First-principles data

Q: What does PBEsol give for monoclinic Li<sub>2</sub>TiCrS<sub>4</sub> [P2/m]?
A: The density of electronic states g(E) within roughly 0.2 eV on either side of the Fermi level is 0.325 states/eV per atom, the spin polarisation near the Fermi level is -68.14 %, the Hill-averaged shear modulus G<sub>H</sub> is 44.11 GPa, the Hill-averaged Young's modulus is 108.2 GPa, the largest on-site spin moment is 2.462 Bohr magnetons and the Poisson's ratio ν<sub>H</sub> in the Hill approximation is 0.227.

Q: What does r2SCAN give for monoclinic CoPt<sub>3</sub>GeSi<sub>3</sub> [Pm] (biaxially strained by -1.6% in the (010) plane)?
A: The density of electronic states g(E) within roughly 0.2 eV on either side of the Fermi level is 0.259 states/eV per atom, the total energy per atom referenced to zero strain is 6.396 meV/atom and the mean in-plane stress (negative in compression) is -4.439 GPa.

Q: What does PBEsol give for tetragonal Hf<sub>2</sub>Pt<sub>2</sub>Co<sub>2</sub>ZnGa [P-4m2] (uniaxially strained by +1.5% along [110])?
A: The density of electronic states g(E) within roughly 0.2 eV on either side of the Fermi level is 0.608 states/eV per atom, the spin polarisation near the Fermi level is -13.82 %, the largest on-site spin moment is 0.912 Bohr magnetons, the total energy per atom referenced to zero strain is -1.137 meV/atom and the σ (uniaxial, tension positive) is -1.378 GPa.

Q: What does r2SCAN give for Ta2W3Mo2 [R-3m]?
A: The density of electronic states g(E) within roughly 0.2 eV on either side of the Fermi level is 0.388 states/eV per atom, the Hill-averaged shear modulus G<sub>H</sub> is 119.9 GPa, the Hill-averaged Young's modulus is 313.9 GPa, the elastic stiffness coefficient c<sub>11</sub> is 432.1 GPa, the elastic stiffness coefficient c<sub>12</sub> is 188.3 GPa and the elastic stiffness coefficient c<sub>13</sub> is 211.4 GPa.

Experimentally, Fe3Si (Fm-3m) has an ordered moment of 1.35 μB (DO3 ordered, for Fe, polarized neutron diffraction).
Task: estimate the AM05 result for D03 Fe<sub>3</sub>Si.
Answer: density of electronic states g(E) within roughly 0.2 eV on either side of the Fermi level 0.867 states/eV per atom, avg. Fermi velocity v<sub>F</sub> 2.266 10⁵ m/s, spin polarisation near the Fermi level 2.81 % and largest on-site spin moment 2.460 Bohr magnetons

Task: estimate the LDA result for Zr2AuGa [Cmmm].
Answer: density of electronic states g(E) within roughly 0.2 eV on either side of the Fermi level 0.830 states/eV per atom and avg. Fermi velocity v<sub>F</sub> 4.313 10⁵ m/s

Q: What does r2SCAN give for tetragonal Ba<sub>2</sub>CuN<sub>2</sub> [I4/mmm] (fixed Ca<sub>2</sub>CuN<sub>2</sub> cell)?
A: The density of electronic states g(E) within roughly 0.2 eV on either side of the Fermi level is 0.317 states/eV per atom, the intraband plasma frequency ω<sub>p</sub> (isotropic average) is 4.499 eV, the in-plane Drude plasma frequency is 5.348 eV, the intraband plasma frequency ω<sub>p</sub> (E ∥ c) is 1.875 eV, the product of resistivity and electron mean free path, averaged over directions is 15.67 10⁻¹⁶ Ω m² and the resistivity–mean free path product in the basal plane is 11.44 10⁻¹⁶ Ω m².

Task: estimate the r2SCAN+D3(BJ) result for TaAu6Al [P4/mmm] (on the lattice of TaPt6Al).
Answer: density of electronic states g(E) within roughly 0.2 eV on either side of the Fermi level 0.473 states/eV per atom

Q: What does HSE06 give for tetragonal Mo<sub>3</sub>C<sub>2</sub> [P4/mbm]?
A: The density of electronic states g(E) within roughly 0.2 eV on either side of the Fermi level is 0.496 states/eV per atom.

Q: What does HSE06 give for tetragonal TiAgGa<sub>2</sub> [P4/mmm]?
A: The density of electronic states g(E) within roughly 0.2 eV on either side of the Fermi level is 0.337 states/eV per atom, the avg. Fermi velocity v<sub>F</sub> is 6.126 10⁵ m/s, the Hill-averaged shear modulus G<sub>H</sub> is 53.88 GPa, the Hill-averaged Young's modulus is 139.7 GPa, the elastic stiffness coefficient c<sub>11</sub> is 169.8 GPa and the elastic stiffness coefficient c<sub>12</sub> is 92.00 GPa.

Task: estimate the r2SCAN+rVV10 result for cubic TaAgCu<sub>4</sub> [F-43m].
Answer: density of electronic states g(E) within roughly 0.2 eV on either side of the Fermi level 0.237 states/eV per atom

Task: estimate the PBEsol result for tetragonal Zn<sub>3</sub>BeN<sub>2</sub>O [P4/mmm].
Answer: density of electronic states g(E) within roughly 0.2 eV on either side of the Fermi level 0.070 states/eV per atom, Hill-averaged shear modulus G<sub>H</sub> 44.32 GPa, Hill-averaged Young's modulus 121.2 GPa, elastic stiffness coefficient c<sub>11</sub> 263.9 GPa, elastic stiffness coefficient c<sub>12</sub> 85.11 GPa and elastic stiffness coefficient c<sub>13</sub> 102.4 GPa

Task: estimate the HSE03 result for Mo2IrSi3 [P4/mmm] (+3% biaxial strain in the (110) plane, other dimensions held).
Answer: density of electronic states g(E) within roughly 0.2 eV on either side of the Fermi level 0.583 states/eV per atom, total energy per atom referenced to zero strain 36.93 meV/atom and mean in-plane stress (negative in compression) 13.67 GPa

Q: What does optPBE-vdW give for monoclinic Ta<sub>2</sub>V<sub>4</sub>FeIr [Pm]?
A: The density of electronic states g(E) within roughly 0.2 eV on either side of the Fermi level is 0.719 states/eV per atom.

Task: estimate the r2SCAN-L result for monoclinic In<sub>2</sub>S [C2/m] (remark: doubtful).
Answer: density of electronic states g(E) within roughly 0.2 eV on either side of the Fermi level 0.216 states/eV per atom

Q: What does optB88-vdW give for tetragonal Ag<sub>2</sub>CuAl<sub>3</sub> [P4/mmm]?
A: The density of electronic states g(E) within roughly 0.2 eV on either side of the Fermi level is 0.362 states/eV per atom.

Q: What does BLYP give for hexagonal Mg<sub>3</sub>La<sub>3</sub>CoPd<sub>2</sub> [P-62m]?
A: The density of electronic states g(E) within roughly 0.2 eV on either side of the Fermi level is 0.798 states/eV per atom.

Q: What does PBEsol give for the hexagonal Zr<sub>4</sub>AsN<sub>2</sub>S(11-20) surface [P-6m2] (6.8 Å slab)?
A: The density of electronic states g(E) within roughly 0.2 eV on either side of the Fermi level is 0.521 states/eV per atom.

Q: What does MS0 give for orthorhombic TiPd<sub>3</sub> [Pmmn]?
A: The density of electronic states g(E) within roughly 0.2 eV on either side of the Fermi level is 0.431 states/eV per atom.

Task: estimate the PBEsol result for Hf5Zn4Al [P4/mmm].
Answer: density of electronic states g(E) within roughly 0.2 eV on either side of the Fermi level 0.461 states/eV per atom

Q: What does HSE06 give for ScAgGa [P-6m2] (+0.75% uniaxial strain along [1-100])?
A: The density of electronic states g(E) within roughly 0.2 eV on either side of the Fermi level is 0.485 states/eV per atom, the avg. Fermi velocity v<sub>F</sub> is 5.633 10⁵ m/s, the total energy per atom referenced to zero strain is 0.538 meV/atom and the σ (uniaxial, tension positive) is 1.128 GPa.

Task: estimate the rev-vdW-DF2 result for orthorhombic CoB [Pnma] (biaxially strained by -0.8% in the (001) plane).
Answer: density of electronic states g(E) within roughly 0.2 eV on either side of the Fermi level 0.203 states/eV per atom, total energy per atom referenced to zero strain 1.574 meV/atom and mean in-plane stress (negative in compression) -4.144 GPa

Task: estimate the r2SCAN+SOC result for orthorhombic Na<sub>4</sub>In<sub>2</sub>PSb [Amm2].
Answer: density of electronic states g(E) within roughly 0.2 eV on either side of the Fermi level 0.492 states/eV per atom

Task: estimate the LDA result for Ga4NP2Sb [P3m1].
Answer: density of electronic states g(E) within roughly 0.2 eV on either side of the Fermi level 0.131 states/eV per atom